Computed values

HSE06 gives Li2YZrF8 (I-4) a computed band gap of 2.7 eV.
HSE06 predicts that Cr2Ti3V(PO4)6 (P1) has a computed band gap of 1.6 eV.
HSE06 gives Na2PdSe2 (Immm) a computed band gap of 1.1 eV.
OFR2 gives GaAl3N4 (C2/m) (under biaxial strain of -2% in the (001) plane) a computed band gap of 3.3 eV. Experimentally, Al0.75Ga0.25N (alloy, wurtzite, P63mc) has a band gap of 5.25 eV (film, 300 K, deep-UV photoluminescence).
HSE06 gives NbON (Fdd2) a computed band gap of 2.2 eV. Experimentally, NbON (P21/c) has an optical gap of 2.1 eV (at an unstated temperature, on a film).
HSE06 gives In2TiCl5 (Cm) a computed band gap of 2.5 eV.
ωB97X predicts that AgRbLi2Te2 (P4mm) has a computed band gap of 4.5 eV.
r²SCAN gives GeTeO5 (P-1) a computed band gap of 2.7 eV.
r2SCAN+U predicts that CoF2 (P42/mnm) has a computed band gap of 3.8 eV.
PBEsol+D3 predicts that h-MgO has a computed band gap of 3.4 eV. In the lab, MgO (rock-salt, Fm-3m) shows a band gap of 8.0 eV (approximate value).
HSE06 gives the (11-20) surface plane of SrAuP (P-6m2) (thickness t = 6.4 Å) a computed band gap of 0.5 eV.
HSE06 predicts that RuBr3Cl (Cmcm) has a computed band gap of 1.6 eV.
GW (G₀W₀@r2SCAN) predicts that Ca3Fe2O5Cl2 (I4/mmm) has a computed band gap of 2.6 eV. When it is measured, the optical gap is 2.08 eV (from a direct-gap Tauc fit, at an unstated temperature, by optical absorption).
HSE06 gives La2Ni3PdP4 (P-4m2) a computed band gap of 0.0 eV.
HSE06 gives Na4GeSe4·14H2O (C2) a computed band gap of 3.4 eV.
HSE06 predicts that MnFeCo3Ni3 (Cccm) (under biaxial strain of -1% in the (001) plane) has a computed band gap of 0.0 eV.
HSE06 predicts that CrO(PO4) (P-1) has a computed band gap of 1.8 eV.
HSE06 predicts that AgF3 (P6322) has a computed band gap of 0.0 eV.
HSE06 predicts that CaGaGe3 (P21/m) has a computed band gap of 0.0 eV.
HSE06 predicts that WMo3S6Se2 (Imm2) (sheared by +5.4% between the [001] and [100] axes) has a computed band gap of 1.2 eV.
HSE06 gives brookite (TiO2) a computed band gap of 3.9 eV. In experiments on it, the band gap is 3.2 eV (brookite, direct).
HSE06 predicts that K3CeY2Se6 (C2/m) has a computed band gap of 2.8 eV.
PBE0 predicts that wurtzite-stannite Cu2CdGeS4 (Pmn21) has a computed band gap of 2.4 eV. In the lab, it shows a band gap of 2.05 eV (orthorhombic wurtzite-like, quoted from earlier experiment).
HSE06 gives TeSe5 (C2) a computed band gap of 1.0 eV.
HSE06 predicts that Ba12Sm4Co5Al3O30 (P1) (remark: 4f levels left out) has a computed band gap of 3.0 eV.
G0W0 with spin-orbit coupling predicts that Ag2Ga2Te3S (C2) has a computed band gap of 1.4 eV.
LDA gives the (010) surface of Pb3SeTe2 (Pmmn) (12.7 Å film) a computed band gap of 0.9 eV.
PBE0 gives CaBa2Br6 (R-3m) a computed band gap of 5.9 eV.
r²SCAN gives SrAgCu2F8 (I-4) a computed band gap of 0.0 eV.
r²SCAN gives A15 V3Si (Pm-3n) a computed band gap of 0.0 eV. When V3Si (Pm-3n) is measured, the band gap is 0 eV (a metal, no gap).
LDA predicts that Ba2AgAuSb2 (Pc) (uniaxial [100] strain of +1%) has a computed band gap of 0.0 eV.
BEEF-vdW predicts that Sr2CaGaN3 (P4/mmm) has a computed band gap of 0.0 eV.